DFT results

[r2SCAN] InPdBaSi2 [I4mm]: E_above_hull = 116 meV atom⁻¹, cohesive energy per atom = 4.04 eV/atom, density of states at the Fermi level = 0.29 per eV per atom, γ_bare = 3.40 mJ/(mol K²), calculated density = 6.12 g/cm3
[r2SCAN] Cu5As [Cmmm]: E_above_hull = 34 meV atom⁻¹, cohesive energy per atom = 3.69 eV/atom, density of states at the Fermi level = 0.30 per eV per atom, γ_bare = 4.32 mJ/(mol K²), calculated density = 8.85 g/cm3
[r2SCAN] Zn4MoHf5 [P4/mmm]: E_above_hull = 14 meV atom⁻¹, cohesive energy per atom = 4.56 eV/atom, density of states at the Fermi level = 0.43 per eV per atom, γ_bare = 10.1 mJ/(mol K²), calculated density = 11.59 g/cm3, SOC-corrected formation energy = -0.227 eV/atom
[r2SCAN] GaNi6Mg5 [Immm]: E_above_hull = 68 meV atom⁻¹, cohesive energy per atom = 3.44 eV/atom, density of states at the Fermi level = 0.35 per eV per atom, γ_bare = 10.1 mJ/(mol K²), calculated density = 5.63 g/cm3
[r2SCAN] Al16Pt9Ce2 [Immm]: E_above_hull = 3 meV atom⁻¹, cohesive energy per atom = 5.38 eV/atom, density of states at the Fermi level = 0.35 per eV per atom, γ_bare = 22.7 mJ/(mol K²), calculated density = 9.05 g/cm3, SOC-corrected formation energy = -1.052 eV/atom
[r2SCAN] Ni8Fe3 [C2/m]: E_above_hull = 33 meV atom⁻¹, cohesive energy per atom = 4.75 eV/atom, density of states at the Fermi level = 0.81 per eV per atom, γ_bare = 21.1 mJ/(mol K²), calculated density = 8.85 g/cm3
[r2SCAN] Al6Au3Co [P3m1]: E_above_hull = 72 meV atom⁻¹, cohesive energy per atom = 4.06 eV/atom, density of states at the Fermi level = 0.18 per eV per atom, γ_bare = 4.2 mJ/(mol K²), calculated density = 8.28 g/cm3, SOC-corrected formation energy = -0.435 eV/atom
[r2SCAN] InMg5Sr6 [Cmmm]: E_above_hull = 47 meV atom⁻¹, cohesive energy per atom = 1.95 eV/atom, density of states at the Fermi level = 0.78 per eV per atom, γ_bare = 22.1 mJ/(mol K²), calculated density = 2.92 g/cm3
[r2SCAN] Cu3CoS4 [P-43m]: E_above_hull = 107 meV atom⁻¹, cohesive energy per atom = 3.80 eV/atom, density of states at the Fermi level = 0.43 per eV per atom, γ_bare = 8.16 mJ/(mol K²), calculated density = 4.27 g/cm3
[r2SCAN] Ni6Zr3As5 [Pmmn]: E_above_hull = 23 meV atom⁻¹, cohesive energy per atom = 4.99 eV/atom, density of states at the Fermi level = 0.49 per eV per atom, γ_bare = 16.1 mJ/(mol K²), calculated density = 8.17 g/cm3
[r2SCAN] Mn2As3 [R-3c]: E_above_hull = 145 meV atom⁻¹, cohesive energy per atom = 3.23 eV/atom, density of states at the Fermi level = 0.35 per eV per atom, γ_bare = 4.15 mJ/(mol K²), calculated density = 6.30 g/cm3
[r2SCAN] Co5Th [P6/mmm]: E_above_hull = 39 meV atom⁻¹, cohesive energy per atom = 4.96 eV/atom, density of states at the Fermi level = 0.92 per eV per atom, γ_bare = 12.96 mJ/(mol K²), calculated density = 10.31 g/cm3, SOC-corrected formation energy = -0.051 eV/atom [observed: formation enthalpy = -102 kJ/mol, or -0.1762 eV/atom (high-temperature direct synthesis calorimetry)]
[r2SCAN] PaCeS3 [Pnma]: E_above_hull = 9 meV atom⁻¹, cohesive energy per atom = 6.00 eV/atom, density of states at the Fermi level = 0.51 per eV per atom, γ_bare = 6.05 mJ/(mol K²), calculated density = 6.63 g/cm3, SOC-corrected formation energy = -2.157 eV/atom
[r2SCAN+U] CrAg3Br2F6 [P-1]: E_above_hull = 24 meV atom⁻¹, density of states at the Fermi level = 0.28 per eV per atom, γ_bare = 7.9 mJ/(mol K²), calculated density = 5.39 g/cm3
[r2SCAN+rVV10] In2BaAs2 [P6_3/mmc]: E_above_hull = 7 meV atom⁻¹, cohesive energy per atom = 3.53 eV/atom, density of states at the Fermi level = 0.002 per eV per atom, γ_bare = 0.020 mJ/(mol K²), calculated density = 5.75 g/cm3
[r2SCAN] InMg4Ba [Cmcm]: E_above_hull = 79 meV atom⁻¹, cohesive energy per atom = 2.03 eV/atom, density of states at the Fermi level = 0.53 per eV per atom, γ_bare = 7.44 mJ/(mol K²), calculated density = 3.33 g/cm3